DFT results

formula & system & method & min. optical phonon freq. at Γ (imag. as negative) [cm-1] & average linear CTE at 300 K [ppm/°C] & Grüneisen parameter at 300 K & constant-pressure heat capacity at 300 K [J/(mol K)] & 298.15 K entropy [J/(mol K)] & expt. \\
\hline
arsenopyrite iron arsenide sulfide (FeAsS) & under an applied pressure of 3 GPa & PBEsol & 144.4 & 6.498 & 1.367 & 63.18 & 59.61 & FeAsS (P21/c) at ambient pressure: linear thermal expansion coefficient = 10.3 10⁻⁶/K (300 to 673 K, in situ synchrotron X-ray diffraction), standard entropy = 68.49 J/(mol K) (298.15 K, integrated low-temperature calorimetric heat capacity); FeAsS (arsenopyrite, P21/c) at ambient pressure: heat capacity = 68.44 J/(mol K) (298 K) \\